According to r²SCAN+rVV10, monoclinic Ca2Ag3USe6 (space group No. 12) has an electron effective mass for density of states calculations of 4.1 m_0, a conduction band effective density of states Nc at 300 K of 2.1e+20 per cm³, a gap to the next-higher conduction band in the same spin channel of 0.04 eV, a hole effective mass mh* of 1.4 m_0, a valence-band density-of-states effective mass of 4.3 m_0 and a valence band effective density of states Nv at 300 K of 2.2e+20 per cm³.
According to r²SCAN+rVV10, orthorhombic Nd4N2Te3 (space group No. 62) (remark: 4f levels left out) has an energy above the hull (EAH) of 0.0 meV per atom, a crystallographic density Dx of 6.69 g/cm^3 and a spin-orbit-corrected formation energy per atom of -1.771 eV/atom.
At the r²SCAN shifted to the HSE06 gap level, monoclinic CuScW2O8 (space group No. 15) shows a theoretical absorption edge offset above Eg of 0.18 eV, an E_onset (direct absorption, α = 10/μm) of 2.20 eV, a linear absorption coefficient (direct transitions, 589 nm) of 2.1 per μm and a theoretical maximum power conversion efficiency of a 0.5 μm thick solar cell from direct absorption of 19.1 %.
According to r2SCAN meta-GGA, orthorhombic MgIn5Ga (space group No. 57) has a magnetization M of 0.00 Bohr magnetons per atom.
According to DFT (PBEsol), tetragonal Eu4Sb2O (space group No. 139) has a N(E) within ~0.2 eV of EF of 1.235 states/eV per atom, a spin polarisation near the Fermi level of 98.66 % and a largest atomic spin magnetic moment of 6.633 μB.
At the r2SCAN meta-GGA level, tetragonal ordered Mg0.5Cd0.5SiP2 (space group No. 82) shows a theoretical band gap of 1.72 eV.
At the r²SCAN+rVV10 level, trigonal NiVTe2 (space group No. 164) shows a mean atomic volume of 20.9 Å3/atom.
At the a Pourbaix diagram (r²SCAN+U, with tabulated energies of ions and oxides) level, ordered spinel Li2NiMn3O8 shows a maximum fraction of atoms other than O and H dissolved or released as gas at pH 14 between 0.6 and 1.5 V of 75 %, a volume of oxygen-bearing solid products relative to the original volume at the maximum Pourbaix decomposition energy (pH 14, 0.6 to 1.5 V) of 0.20 and a largest thermodynamic driving force for aqueous decomposition at pH 14 over the 0.6 to 1.5 V potential window of 0.11 eV/atom.